Task: estimate the r²SCAN result for tetragonal CaSc$_2$Ag$_3$ (space group P4/mmm).
Answer: reflectance (450 nm) 42 %, reflectance (550 nm) 41 %, reflectance (633 nm) 49 % and reflectance (650 nm) 53 %

Task: estimate the r²SCAN result for monoclinic AuAsP$_2$O$_8$ (space group C2/m).
Answer: energy above hull 49 meV/atom, cohesive energy 4.60 eV/atom, density 4.67 g/cm³ and formation energy with spin-orbit coupling -1.613 eV/atom

Q: What does HSE give for rhombohedral SrRuO$_3$ (space group R$\bar{3}$c)?
A: The theoretical gap of one spin is 1.75 eV.

Task: estimate the r²SCAN result for cubic Pr$_5$Ru$_3$Al$_2$ (space group I2$_1$3).
Answer: bulk modulus 77 GPa

Task: estimate the r²SCAN+rVV10 result for monoclinic Sc$_2$ZrTe$_4$ (space group C2/m).
Answer: volume 28.2 Å³ per atom

Task: estimate the HSE result for $\mathrm{Vac_{F}}$ in orthorhombic AgC$_6$F$_5$ (space group Cmcm) (8g (0.24, 0.16, 0.25)) (remark: further charges may be stable).
Answer: transition level above valence band (+1/0) 0.03 eV, transition level below conduction band (+1/0) 3.97 eV, transition level above valence band (0/-1) 3.01 eV and transition level below conduction band (0/-1) 0.98 eV

Q: What does r²SCAN+rVV10 give for orthorhombic Ba$_2$CuSnS$_5$ (space group Cmc2$_1$)?
A: The field gradient Vzz (Cu) is 5.60 ×10²¹ V/m², the field gradient's asymmetry (Cu) is 0.63, the quadrupole coupling size (Cu) is 29.8 MHz, the highest NQR line (Cu) is 15.8 MHz, the field gradient Vzz (Sn) is -12.1 ×10²¹ V/m² and the field gradient's asymmetry (Sn) is 0.26.

Task: estimate the r²SCAN+U result for triclinic CuVF$_4$ (space group P$\bar{1}$).
Answer: magnetic moment 0.29 μB per atom

Q: What does HSE give for tetragonal Sr$_4$Mg$_5$La (space group P4/mmm)?
A: The formation energy is -0.06 eV per atom.

Q: What does r²SCAN+rVV10 give for hexagonal BaP (space group P$\bar{6}$2m)?
A: The nearest neighbours (P–P) is 2.23 Å and the nearest neighbours (Ba–P) is 3.19 Å.

Q: What does r²SCAN give for triclinic La$_8$Si$_5$ON$_{14}$ (space group P$\bar{1}$)?
A: The electrons per atom (filled shells, O 2p) is 4.9, the band centre from the valence band top (filled shells, O 2p) is -3.87 eV, the electrons per atom (filled shells, N 2p) is 4.2 and the band centre from the valence band top (filled shells, N 2p) is -2.17 eV.

Q: What does r²SCAN give for Be7C2N2 (space group Pmma)?
A: The density is 2.58 g/cm³, the energy above competing phases is 58 meV/atom and the cohesive energy is 5.33 eV/atom.

Q: What does r²SCAN+U and HSE06 give for trigonal MnGeTeO$_6$ (space group P312) (remark: signs depend on the cell's orientation)?
A: The piezoelectric stress coefficient (e14) is -0.07 C/m² and the piezoelectric stress coefficient (e22) is -0.02 C/m².

Task: estimate the r²SCAN result for the (20$\bar{2}$1) facet of hexagonal WN (space group P6$_3$mc).
Answer: surface energy 1.99 J/m²

Q: What does r²SCAN+rVV10 give for trigonal ZrMo$_2$O$_8$ (space group P$\bar{3}$m1) (under 1.5 GPa pressure)?
A: The volume is 13.4 Å³ per atom.
As measured, ZrMo2O8 (C2/c) at ambient pressure has a volume of 13.00 Å³/atom (diffraction).

Q: What does DFT-LDA give for orthorhombic ordered K$_{0.25}$Rb$_{0.25}$Li$_{0.5}$I (space group Amm2)?
A: The formation energy is -1.70 eV per atom.

Q: What does r²SCAN give for CsLiTeO4 (space group I-4)?
A: The volume is 20.5 Å³ per atom.

Q: What does r²SCAN give for rhombohedral PdTi$_3$S$_6$ (space group R$\bar{3}$)?
A: The states at the Fermi level is 0.25 per eV per atom.

Task: estimate the r²SCAN+rVV10 result for monoclinic InAlNbTe$_5$ (space group P2$_1$).
Answer: density 5.49 g/cm³, energy above competing phases 25 meV/atom, cohesive energy 3.69 eV/atom and states at Fermi level 0.11 per eV per atom

Task: estimate the r²SCAN result for hexagonal W$_4$Mn$_3$ (space group P6/mmm).
Answer: colour CIELAB (L*) 81, colour CIELAB (a*) 0.00, colour CIELAB (b*) 3 and colour CIELAB (C*) 3

Task: estimate the HSE result for CuAlTeSe (space group Cc).
Answer: theoretical band gap 2.17 eV

Q: What does r²SCAN give for Ti2MoSn (space group P4/mmm)?
A: The interband ε2 (0.5 eV) is 44, the interband ε2 (0.75 eV) is 32, the interband ε2 (1 eV) is 33, the interband ε2 (1.25 eV) is 35, the interband ε2 (1.5 eV) is 27 and the interband ε2 (2 eV) is 27.

Task: estimate the r²SCAN result for triclinic BaS$_2$O$_7$ (space group P$\bar{1}$).
Answer: electron mass (at 4° from the normal to the ac plane) 0.54 m_e, electron mass (at 31° from the normal to the ab plane) 0.72 m_e and electron mass (at 29° from a) 0.80 m_e

Task: estimate the r²SCAN result for epsilon-FeSi (space group P2$_1$3).
Answer: log moment slope with log volume 2.72 and hydrostatic bulk modulus 196 GPa
Measurements on it find a bulk modulus of 173 GPa (B20, ultrasonic spectroscopy).

Task: estimate the r²SCAN+U result for trigonal Ac$_3$Ni$_2$AlO$_9$ (space group P$\bar{3}$m1).
Answer: volume 11.8 Å³ per atom

Task: estimate the r²SCAN result for Ba2ZrSnO6 (space group Fm-3m).
Answer: volume 14.5 Å³ per atom

Q: What does r²SCAN give for monoclinic V$_2$Ni$_3$Pd$_4$ (space group C2/m)?
A: The states at the Fermi level per eV per atom of its element (V 3d) is 1.24, the states at the Fermi level per eV per atom of its element (Ni 3d) is 0.95 and the states at the Fermi level per eV per atom of its element (Pd 4d) is 0.30.

Q: What does r²SCAN give for orthorhombic La$_2$O$_3$ (space group Pbcn)?
A: The shear modulus is 45 GPa and the Young's modulus is 121 GPa.

Q: What does r²SCAN+U+rVV10 give for monoclinic RbMnIBr$_2$ (space group P2$_1$/m)?
A: The electron mass (along b) is 1.0 m_e, the electron mass (at 3° from the normal to the bc plane) is 1.8 m_e and the electron mass (at 3° from c) is 2.2 m_e.

Q: What does r²SCAN give for monoclinic SiP$_2$O$_7$ (at a temperature of 300 K)?
A: The cubic forces at classical thermal displacements percent of harmonic is 11, the four phonon percent of heat carrying phonons scattering is 9 and the tunnelling percent of conductivity is 9.

Q: What does r²SCAN + spin-orbit coupling give for electrons in MgCdZn2S4 (space group I-42m)?
A: The highest power factor over relaxation time (300 K) is 1.9 ×10¹⁰ W/(m K² s), the highest power factor over relaxation time (600 K) is 5.1 ×10¹⁰ W/(m K² s) and the highest power factor over relaxation time (900 K) is 9.2 ×10¹⁰ W/(m K² s).

Task: estimate the r²SCAN result for triclinic ordered KSnTe$_{0.5}$Se$_{2.5}$ (space group P1).
Answer: density 4.043 g/cm³, mean distance to the nearest neighbour 2.713 Å, lattice constant a 7.111 Å, lattice constant b 7.609 Å, lattice constant c 7.855 Å and mean distance from the Te site to its 2 nearest neighbours 2.691 Å